compound	symmetry	case	method	remark	result	observed
Bi11In20AlSe48	F222	-	HSEsol	-	average volume per atom 28.0 Å3/atom	-
marcasite-type ruthenium diarsenide	Pnnm, #58	-	r²SCAN	-	average volume per atom 16.9 Å3/atom	volume = 16.61 Å³/atom (diffraction)
InSnCrF6	P3, #143	-	rVV10	-	minimum optical phonon frequency ω_min at the Γ point (imaginary modes negative) 54.72 1/cm	-
CrTaSe5	P21/m, #11	-	r²SCAN+rVV10	-	average partial charge on chromium by Bader partitioning 1.24 e; average partial charge on tantalum by Bader partitioning 1.81 e; average partial charge on selenium by Bader partitioning -0.61 e	-
ScNb3Mn8	Cm, #8	-	r²SCAN	-	largest sphere-integrated spin magnetisation 3.15 μB	-
AcSF	P4/nmm, #129	V_F defect, at the defect's most favorable μ limit	r²SCAN with HSE06 band edges	-	defect formation enthalpy with the Fermi energy at midgap -0.80 eV	-
1:2 ordered perovskite barium cobalt niobate	-	at T = 300 K	r²SCAN+U	-	frequency at which the normalised accumulated lattice thermal conductivity reaches 50% 62 1/cm; frequency at which the normalised accumulated lattice thermal conductivity reaches 90% 262 1/cm	-
SrCa2InN	P4/mmm	-	r²SCAN+rVV10	-	D(E_F) 0.44 per eV per atom	-
CuInSbSe4	Imma	-	PBEsol	-	K_0 66 GPa	-
Tb6FeSb2	P-62m, #189	-	r²SCAN+rVV10	-	terbium 5d occupation number per atom 2.2; centroid of the occupied Tb 5d PDOS (E_F = 0) -1.69 eV; iron 3d occupation number per atom 6.6; centroid of the occupied Fe 3d PDOS (E_F = 0) -2.61 eV; antimony 5s occupation number per atom 1.5; centroid of the occupied Sb 5s PDOS (E_F = 0) -9.79 eV	-
InGaP2 (001) covered by ZrMo2	-	-	r²SCAN	-	interfacial energy -0.31 J/m²	-
Pb2STe	Pmc21, #26	Bi_Pb defect (6-fold site), substituted fraction x = 1/16	PBEsol	-	calculated energy gap between occupied and unoccupied states 0.000 eV	-
Rb2KPaI8	P-1, #2	-	r²SCAN+rVV10	-	average atomic basin volume of rubidium from Bader analysis 29.8 Å³; average atomic basin volume of potassium from Bader analysis 24.6 Å³; average atomic basin volume of protactinium from Bader analysis 20.9 Å³; average atomic basin volume of iodine from Bader analysis 54.3 Å³	-
ZrAuZn2	Cmcm	-	r²SCAN	-	enthalpy of formation -0.42 eV per atom	-
Nb2CoP	P21/m, #11	-	r²SCAN	-	theoretical density 7.93 g/cm^3; E_hull (compound itself excluded from the hull) 13 meV/atom; cohesive energy per atom 5.94 eV per atom; total DOS at the Fermi energy 0.53 per eV per atom	-
SrAu2F8	I422, #97	holes	r²SCAN + SOC	The holes are so heavy that they may hop rather than move in bands, which the calculation assumes	maximum S²σ/τ at room temperature 19 ×10¹⁰ W/(m K² s); maximum S²σ/τ at 600 K 21 ×10¹⁰ W/(m K² s); maximum S²σ/τ at 900 K 18 ×10¹⁰ W/(m K² s)	-
CdSn2Se2Te	P3m1, #156	(0001) in-plane biaxial strain of -1.5%	PET-MAD-S 1.6 (machine-learned potential)	-	average volume per atom 27.5 Å3/atom	-
KTbS2	R-3m, #166	Mg_Tb defect, at the defect's most favorable μ limit	r²SCAN+rVV10 with HSE06 band edges	-	E_form at the VBM (q = +1) 0.86 eV; E_form at the VBM (q = 0) 1.21 eV; E_form at the VBM (q = -1) 1.84 eV	-
Nb5Ni4P4	I4/m, #87	-	r²SCAN	-	net magnetic moment μ 0.00 μB per atom	-
Zn3Ga2Al3	Immm, #71	-	r²SCAN	-	Zn 3d partial density of states at the Fermi level per eV per Zn atom 0.013; Ga 4s partial density of states at the Fermi level per eV per Ga atom 0.12; Ga 4p partial density of states at the Fermi level per eV per Ga atom 0.25; Al 3p partial density of states at the Fermi level per eV per Al atom 0.25	-
Ti3WCoAl5	P4mm, #99	-	r²SCAN	-	theoretical density 5.823 g/cm^3; mean distance to the closest neighbouring atom 2.681 Å; cell parameter a 2.786 Å; c-axis lattice parameter 19.16 Å; mean bond length between the W site and its 12 nearest neighbours 2.810 Å	-
YPtSn3	I4mm, #107	-	r²SCAN	-	Y 4d partial density of states at the Fermi level per eV per Y atom 0.33; Pt 5d partial density of states at the Fermi level per eV per Pt atom 0.14; Sn 5s partial density of states at the Fermi level per eV per Sn atom 0.057; Sn 5p partial density of states at the Fermi level per eV per Sn atom 0.17	-
RhIn3	P42/mnm, #136	-	r²SCAN	-	calculated E_gap 0.00 eV	-
CdC2O2N2H6I2	P-1, #2	-	r²SCAN+rVV10	-	B/G 2.98; longitudinal speed of sound 2.63 km/s; shear sound velocity 1.27 km/s; mean sound speed 1.42 km/s; Debye characteristic temperature 172 K; minimum lattice thermal conductivity 0.47 W/m-K	-
CaAcPuO6	P-31c, #163	-	r²SCAN	-	density of states effective mass for electrons 34 m_0; effective density of states in the conduction band at room temperature 5e+21 cm^-3; ΔE to next CB (same spin) 0.02 eV; hole effective mass 2.8 m_0; density-of-states mass m_d* for holes 3.2 m_0; effective density of states in the valence band at room temperature 1.4e+20 cm^-3	-
Ti3Al (0001) (P63/mmc)/CoCr2O4 (111) (Fd-3m) interface	-	-	r²SCAN+rVV10	-	d_min (film–substrate) 1.93 Å; interface dipole barrier 0.14 eV	-
Ca4NF5	Immm, #71	at T = 300 K	r²SCAN	-	lattice thermal conductivity κ_L of an individual 100 nm crystallite along the a axis 5.6 W/m-K; lattice thermal conductivity along the b axis within a single 100 nm grain 3.3 W/m-K; lattice contribution to the thermal conductivity along c within one grain of size 100 nm 2.4 W/m-K	-
MgCo3(P2O7)2	P21/c, #14	-	r²SCAN+U	-	EFG V_zz (Mg) 2.26 ×10²¹ V/m²; quadrupole asymmetry parameter for magnesium 0.05; size of the Mg NMR quadrupolar coupling C_Q 10.9 MHz; highest ν_NQR(Mg) 3.26 MHz	-
Mg14AlSn	Amm2, #38	neutral Al_Mg defect (site 2 of 7), 32-atom supercell	r²SCAN-L	doubtful	electronic density of states near the Fermi level (within about 0.4 eV) 0.403 states/eV per atom	-
Na5Co3F12	P-62m, #189	-	r²SCAN+U	-	average volume per atom 11.9 Å3/atom	-
perovskite-type LaRh3B	-	-	r²SCAN	-	K_0 176 GPa	-
Pd2Zn13	C2/m, #12	-	r²SCAN	-	ρ × λ (worst axis) 21.3 ×10⁻¹⁶ Ω m²	-